First-principles data

formula	symmetry	case	functional	remark	result	lab value
CdO3Zn2(010) surface	Cc	5.0 Å film	r2SCAN+D4	-	surface energy 1.21 J/m2	-
Ag3Cl8Cr	C222	-	r2SCAN+U+rVV10	-	field gradient Vzz (Cr) 0.47 ×10²¹ V/m²; field gradient's asymmetry (Cr) 0.19; quadrupole coupling size (Cr) 1.70 MHz; highest NQR line (Cr) 0.855 MHz	-
Ce5Si3(0001) surface	P6_3/mcm	-	r2SCAN meta-GGA	-	surface energy 0.92 J/m2	-
TaCo4Au	F-43m	spins alternating (001) planes	DFT (PBEsol)	-	volume 12.0 Å³/atom	-
Al3GeKSb2	Pnnm	-	HSE06 hybrid DFT	-	volume 26.7 Å³/atom	-
Au7Ti5	C2/m	-	PBEsol+DMFT	-	largest lasting moment of a d shell in the paramagnet 0.560 μB; largest instantaneous moment of a d shell 1.719 μB; mass enhancement of the quasiparticles 1.475	-
NpO6Y2	P4_2/mnm	-	r2SCAN+U	-	calculated band gap 2.79 eV	-
gillespite II (BaFeO10Si4)	-	-	r2SCAN+U	-	Curie temperature 0.57 K; mean field temperature 1.0 K; Curie Weiss temperature 1.0 K; magnon bandwidth 0.31 meV; spin wave stiffness 0.45 meV Å²; exchange stiffness 0.00 pJ/m	-
BeLiN	P2_1/c	Al dopant on a Be site	r2SCAN with HSE06 band edges	-	zero phonon line (hole capture at charge 0) 2.93 eV; relaxation energy (hole capture at charge 0) 1.04 eV; mean phonon energy (hole capture at charge 0) 73 meV; lower bound on the Huang Rhys factor (hole capture at charge 0) 14.2; classical barrier to nonradiative capture (hole capture at charge 0) 0.86 eV; emission peak if radiative (hole capture at charge 0) 1.89 eV	-
GaO4V	Cmcm	-1.5% uniaxial strain along [100]	DFT (PBEsol)	-	calculated smallest direct gap 3.206 eV	-
GaMnNiRh(110) surface	F-43m	6.2 Å film	HSE06 hybrid DFT	-	magnetic moment 1.34 μB/atom	-
Mn2Ni8Ga3Al2Si	R3m	(10-17) surface	r2SCAN meta-GGA	-	surface energy 1.87 J/m2	-
VZnZr	R3m	-	r2SCAN meta-GGA	-	formation energy -0.17 eV/atom	-
TlCuMnS2	I-4m2	-	r2SCAN meta-GGA	-	shear modulus 17 GPa; Young's modulus 46 GPa	-
Ba3O2F	Immm	-	r2SCAN meta-GGA	-	daylight through a 10 nm film 97 %; width of hyperbolic range 0.00 eV; mean interband ε2 from 800 to 2500 nm 0.70	-
NO2PbTa	P4mm	-	HISS+SOC	-	lowest optical phonon at the zone centre (negative if imaginary) -84.11 cm⁻¹	-
CaMnO6Sr3	R-3c	-	r2SCAN+U	-	Neel temperature 7.5 K; mean field temperature 10 K; Curie Weiss temperature -5.1 K; magnon bandwidth 2.2 meV; fastest magnon speed 1.1 km/s; slowest magnon speed 0.63 km/s	-
CdCu2GeSe3Te	Cm	-	r2SCAN+rVV10	-	volume 24.0 Å³/atom	-
NbNi14W	P4/mmm	-	r2SCAN with spin–orbit coupling	-	orbital moments (spins along c, Nb) -0.002 μB; orbital moments (spins along a, Nb) -0.001 μB	-
Mn6(P3O10)(P2O7)2	P21/m	-	r2SCAN+U	-	mean Bader basin volume (Mn) 10.1 Å³; mean Bader basin volume (P) 2.8 Å³; mean Bader basin volume (O) 14.7 Å³	-
Au2SnTe	P2_1/m	-	r2SCAN+rVV10	-	nearest neighbours (Au–Au) 2.77 Å; nearest neighbours (Au–Sn) 2.77 Å; nearest neighbours (Au–Te) 2.77 Å	-
TiCuBi	Pmma	-	r2SCAN+rVV10	-	mean Bader basin volume (Ti) 11.8 Å³; mean Bader basin volume (Cu) 15.5 Å³; mean Bader basin volume (Bi) 34.8 Å³	-
CdI2-type S2Si	-	-	vdW-DF3-opt2	-	formation energy -0.62 eV/atom	S2Si (Ibam): formation enthalpy = -250 kJ/mol (298 K, thermochemical tables)
LuCrO3	Pnma	-	HSE06 hybrid DFT	-	magnetic moment 0.00 μB/atom	-
ordered CaTe0.5S0.5	P6_3/mmc	-	r2SCAN+rVV10	-	electron density of states mass 1.2 m_e; effective density of conduction states at 300 K 3.1e+19 per cm³; distance to the next conduction band 0.41 eV; hole mass 0.66 m_e; hole density of states mass 1.1 m_e; effective density of valence states at 300 K 2.8e+19 per cm³	-
CaCdCs2F6(210) surface	Fm-3m	-	r2SCAN meta-GGA	-	surface energy 0.62 J/m2	-
GaTeTi	P4/nmm	-	r2SCAN meta-GGA	-	volume 19.6 Å³/atom	-
Si2YZn4	Cmmm	-	r2SCAN meta-GGA	-	formation energy -0.26 eV/atom	-
CrCsO4Sr	P2_1/m	-	r2SCAN+U	-	energy above hull 54 meV/atom; density 4.08 g/cm³	-
BaIn2Se4	I422	at 300 K	r2SCAN+rVV10	-	median speed (heat carriers along the best direction) 1.5 km/s; median lifetime (heat carriers along the best direction) 12 ps	-
NaHS4	P-1	-	r2SCAN+rVV10 shifted to the HSE06 gap	-	calculated onset above band gap 0.01 eV; onset of direct absorption at 10 per μm 1.98 eV; efficiency of an ideal solar cell 0.5 μm thick by direct absorption 26.3 %	-
2H-MoS2	-	Be dopant on a Mo site	r2SCAN+rVV10 with HSE06 band edges	further charges may be stable	zero phonon line (electron capture at charge 0) 1.04 eV; relaxation energy (electron capture at charge 0) 0.03 eV; emission peak if radiative (electron capture at charge 0) 1.01 eV; emission width at 300 K (electron capture at charge 0) 0.09 eV	-